Simulation summary

L10 iron palladium (FePd) (P4/mmm)
functional: r²SCAN
volume V at T = 300 K: 13.89 Å³/atom
density at 300 K: 9.70 g/cc
bulk modulus without zero-point or thermal effects: 177 GPa
K(T = 0 K): 173 GPa
K(T = 300 K): 167 GPa
isobaric heat capacity at 300 K: 49.8 J/(mol K)

CaMnSi2O6 (C2/c)
functional: r2SCAN+U
volume V at T = 300 K: 11.72 Å³/atom
density at 300 K: 3.50 g/cc
bulk modulus without zero-point or thermal effects: 101 GPa
K(T = 0 K): 96 GPa
K(T = 300 K): 93 GPa
isobaric heat capacity at 300 K: 173 J/(mol K)
experiment: volume 11.48 Å³/atom (diffraction), density 3.45 g/cm³ (johannsenite), bulk modulus 97.3 GPa (single crystal, high-pressure single-crystal X-ray diffraction)

Mg2SSe (P3m1)
functional: r²SCAN
volume V at T = 300 K: 24.63 Å³/atom
density at 300 K: 2.69 g/cc
bulk modulus without zero-point or thermal effects: 54 GPa
K(T = 0 K): 53 GPa
K(T = 300 K): 53 GPa
isobaric heat capacity at 300 K: 90.0 J/(mol K)

chalcopyrite copper indium telluride (CuInTe2)
functional: r2SCAN+rVV10
volume V at T = 300 K: 30.06 Å³/atom
density at 300 K: 5.99 g/cc
bulk modulus without zero-point or thermal effects: 52 GPa
K(T = 0 K): 51 GPa
K(T = 300 K): 50 GPa
isobaric heat capacity at 300 K: 97.6 J/(mol K)
experiment: volume 29.33 Å³/atom (diffraction), density 6.1 g/cm³ (chalcopyrite), bulk modulus 45.4 GPa

Pd2Si2Y (I4/mmm)
functional: r²SCAN
volume V at T = 300 K: 17.16 Å³/atom
density at 300 K: 6.93 g/cc
bulk modulus without zero-point or thermal effects: 139 GPa
K(T = 0 K): 136 GPa
K(T = 300 K): 133 GPa
isobaric heat capacity at 300 K: 118.0 J/(mol K)

CuLa4O7 (C2/m)
functional: r²SCAN
volume V at T = 300 K: 15.38 Å³/atom
density at 300 K: 6.58 g/cc
bulk modulus without zero-point or thermal effects: 123 GPa
K(T = 0 K): 120 GPa
K(T = 300 K): 116 GPa
isobaric heat capacity at 300 K: 262 J/(mol K)

In4SbAs3 (P-43m)
functional: r2SCAN+rVV10
volume V at T = 300 K: 29.88 Å³/atom
density at 300 K: 5.60 g/cc
bulk modulus without zero-point or thermal effects: 56 GPa
K(T = 0 K): 55 GPa
K(T = 300 K): 55 GPa
isobaric heat capacity at 300 K: 191.2 J/(mol K)

AlPSeZn (R3m)
functional: r²SCAN
volume V at T = 300 K: 21.65 Å³/atom
density at 300 K: 3.88 g/cc
bulk modulus without zero-point or thermal effects: 78 GPa
K(T = 0 K): 76 GPa
K(T = 300 K): 75 GPa
isobaric heat capacity at 300 K: 88.8 J/(mol K)

O8SnSr6 (Fm-3m)
functional: r²SCAN
volume V at T = 300 K: 17.56 Å³/atom
density at 300 K: 4.87 g/cc
bulk modulus without zero-point or thermal effects: 92 GPa
K(T = 0 K): 90 GPa
K(T = 300 K): 88 GPa
isobaric heat capacity at 300 K: 328 J/(mol K)

O8Sr6Zr (Fm-3m)
functional: r²SCAN
volume V at T = 300 K: 17.62 Å³/atom
density at 300 K: 4.68 g/cc
bulk modulus without zero-point or thermal effects: 93 GPa
K(T = 0 K): 91 GPa
K(T = 300 K): 89 GPa
isobaric heat capacity at 300 K: 328 J/(mol K)

double perovskite AlCa2NbO6
functional: r²SCAN
volume V at T = 300 K: 11.20 Å³/atom
density at 300 K: 4.39 g/cc
bulk modulus without zero-point or thermal effects: 189 GPa
K(T = 0 K): 184 GPa
K(T = 300 K): 181 GPa
isobaric heat capacity at 300 K: 192 J/(mol K)

NiAs-type aluminum arsenide (AlAs) (P6_3/mmc)
functional: r²SCAN
volume V at T = 300 K: 18.36 Å³/atom
density at 300 K: 4.61 g/cc
bulk modulus without zero-point or thermal effects: 93 GPa
K(T = 0 K): 90 GPa
K(T = 300 K): 87 GPa
isobaric heat capacity at 300 K: 47.8 J/(mol K)
experiment: bulk modulus 73 GPa (NiAs type, high-pressure phase, extrapolated to zero pressure, EDXD); AlAs (F-43m): volume 22.67 Å³/atom (diffraction), density 3.7 g/cm³; AlAs (cubic, F-43m): heat capacity 45.8 J/(mol K) (300 K)

AgCd2InS4 (I-42m)
functional: r2SCAN+rVV10
volume V at T = 300 K: 24.75 Å³/atom
density at 300 K: 4.83 g/cc
bulk modulus without zero-point or thermal effects: 63 GPa
K(T = 0 K): 62 GPa
K(T = 300 K): 62 GPa
isobaric heat capacity at 300 K: 184.8 J/(mol K)

orthorhombic perovskite gadolinium orthogallate (GdGaO3)
functional: r²SCAN
volume V at T = 300 K: 11.35 Å³/atom
density at 300 K: 8.05 g/cc
bulk modulus without zero-point or thermal effects: 196 GPa
K(T = 0 K): 191 GPa
K(T = 300 K): 188 GPa
isobaric heat capacity at 300 K: 100.5 J/(mol K)

P2Pd2Sr (I4/mmm)
functional: r²SCAN
volume V at T = 300 K: 17.97 Å³/atom
density at 300 K: 6.70 g/cc
bulk modulus without zero-point or thermal effects: 111 GPa
K(T = 0 K): 109 GPa
K(T = 300 K): 103 GPa
isobaric heat capacity at 300 K: 124.0 J/(mol K)
experiment: volume 17.48 Å³/atom (diffraction)

GaAlSb2 (P-4m2)
functional: r2SCAN+rVV10
volume V at T = 300 K: 29.01 Å³/atom
density at 300 K: 4.87 g/cc
bulk modulus without zero-point or thermal effects: 57 GPa
K(T = 0 K): 56 GPa
K(T = 300 K): 55 GPa
isobaric heat capacity at 300 K: 93.2 J/(mol K)

rhombohedral indium oxide (In2O3)
functional: r²SCAN
volume V at T = 300 K: 12.87 Å³/atom
density at 300 K: 7.16 g/cc
bulk modulus without zero-point or thermal effects: 173 GPa
K(T = 0 K): 169 GPa
K(T = 300 K): 167 GPa
isobaric heat capacity at 300 K: 100.5 J/(mol K)
experiment: volume 12.61 Å³/atom (diffraction), density 7.3115 g/cm³ (α, corundum), bulk modulus 215.1 GPa (hexagonal); In2O3 (Ia-3): heat capacity 92 J/(mol K) (298.15 K)

Cd2Se3Zn (Imm2)
functional: r2SCAN+rVV10
volume V at T = 300 K: 26.39 Å³/atom
density at 300 K: 5.53 g/cc
bulk modulus without zero-point or thermal effects: 58 GPa
K(T = 0 K): 57 GPa
K(T = 300 K): 57 GPa
isobaric heat capacity at 300 K: 144.0 J/(mol K)

La3YO6 (Ia-3)
functional: r²SCAN
volume V at T = 300 K: 17.68 Å³/atom
density at 300 K: 5.65 g/cc
bulk modulus without zero-point or thermal effects: 123 GPa
K(T = 0 K): 120 GPa
K(T = 300 K): 118 GPa
isobaric heat capacity at 300 K: 216 J/(mol K)

β-gallium selenide (GaSe)
functional: r2SCAN+rVV10
volume V at T = 300 K: 24.82 Å³/atom
density at 300 K: 4.97 g/cc
bulk modulus without zero-point or thermal effects: 27 GPa
K(T = 0 K): 26 GPa
K(T = 300 K): 24 GPa
isobaric heat capacity at 300 K: 47.2 J/(mol K)
experiment: volume 24.13 Å³/atom (diffraction), density 5.03 g/cm³ (hexagonal), heat capacity 48.5 J/(mol K) (298 K); GaSe (P-6m2): bulk modulus 35.5 GPa (synchrotron X-ray diffraction in a diamond anvil cell)

tapiolite iron(II) tantalate (FeTa2O6)
functional: r2SCAN+U
volume V at T = 300 K: 11.73 Å³/atom
density at 300 K: 8.08 g/cc
bulk modulus without zero-point or thermal effects: 205 GPa
K(T = 0 K): 201 GPa
K(T = 300 K): 199 GPa
isobaric heat capacity at 300 K: 172.8 J/(mol K)
experiment: volume 11.52 Å³/atom (diffraction), density 7.9 g/cm³ (tapiolite)

AlF3 (Cmcm)
functional: r²SCAN
volume V at T = 300 K: 12.43 Å³/atom
density at 300 K: 2.81 g/cc
bulk modulus without zero-point or thermal effects: 49 GPa
isobaric heat capacity at 300 K: 74.8 J/(mol K)
gravimetric heat capacity (T = 300 K): 0.889 kJ/(kg K)
experiment: volume 12.36 Å³/atom (diffraction); AlF3 (R-3c): density 3.07 g/cm³ (288 to 298 K), bulk modulus 53.06 GPa (powder, 295 K, diamond-anvil X-ray diffraction), heat capacity 75.122 J/(mol K) (298.15 K)

AlB2-type yttrium diboride (YB2)
functional: r²SCAN
volume V at T = 300 K: 12.28 Å³/atom
density at 300 K: 4.98 g/cc
bulk modulus without zero-point or thermal effects: 167 GPa
K(T = 0 K): 163 GPa
K(T = 300 K): 161 GPa
isobaric heat capacity at 300 K: 55.5 J/(mol K)
experiment: volume 11.98 Å³/atom (diffraction), density 5.05 g/cm³ (AlB2 type, calculated from the unit cell)

B3Nb2 (Cmcm)
functional: r²SCAN
volume V at T = 300 K: 10.18 Å³/atom
density at 300 K: 7.12 g/cc
bulk modulus without zero-point or thermal effects: 286 GPa
K(T = 0 K): 279 GPa
K(T = 300 K): 276 GPa
isobaric heat capacity at 300 K: 87.5 J/(mol K)